First-principles data

BaZn3Sb3 (space group R-3) by r²SCAN+rVV10 → electrons per atom (filled shells, Sb 5p) 4.5, band centre from the Fermi level (filled shells, Sb 5p) -2.05 eV
HgCdSeS (space group R3m) by r²SCAN+rVV10 → electrons per atom (filled shells, Hg 5d) 10, band centre from the valence band top (filled shells, Hg 5d) -6.53 eV, electrons per atom (filled shells, Cd 4d) 10, band centre from the valence band top (filled shells, Cd 4d) -8.26 eV, electrons per atom (filled shells, Se 4p) 5.0, band centre from the valence band top (filled shells, Se 4p) -2.38 eV
Cs2NaScP2 (space group Ibam), T = 600 K by r²SCAN+rVV10 → lattice thermal conductivity (a) 0.85 W/(m K), lattice thermal conductivity (b) 0.47 W/(m K), lattice thermal conductivity (c) 1.3 W/(m K)
TlAgI2 (space group I4/mcm) by HSE06 + SOC → undoped Seebeck coefficient with scattering by density of states (900 K) -651 μV/K
Zr2Te (space group P63/mmc) by DFT-LDA → lowest optical phonon at the zone centre (negative if imaginary) 70.06 cm⁻¹
GaCl (space group C2/m), sheet, 4 layers by MS0 → surface electron affinity 3.85 eV
Sr4Sn2PO7 (space group Cmm2), far configuration by DFT-LDA (remark: doubtful: it includes the strain energy of another functional's geometry) → interaction energy of the pair (negative for attraction) -0.998 eV
MnH2Br6 (space group C2/c) by r²SCAN + SOC → orbital moments (spins along [0.19 0 1], Mn) 0.063 μB, orbital moments (spins along b, Mn) 0.046 μB
LiPtAl2 (space group Fm-3m) by r2SCAN meta-GGA → net moment 0.00 μB/atom
Ba3Te2Se (space group P-3m1), T = 600 K by r²SCAN+rVV10 → lattice thermal conductivity (a) 2.2 W/(m K), lattice thermal conductivity (b) 2.2 W/(m K), lattice thermal conductivity (c) 2.5 W/(m K)
vacancy-ordered double perovskite rubidium hexachlorotellurate(IV) (space group Fm-3m) by PET-OMAD-S (machine-learned potential) → volume 29.6 Å³/atom; vs expt.: volume = 29.66 Å³/atom (diffraction)
ScInCrF6 (space group C2) by r²SCAN + SOC → magnetic anisotropy constant 0.41 MJ/m³, magnetic anisotropy energy 0.41 meV per magnetic atom, magnetic anisotropy field 3.5 T, magnetic hardness parameter 2.46, bound on the energy product 17 kJ/m³, spin magnetisation 0.29 T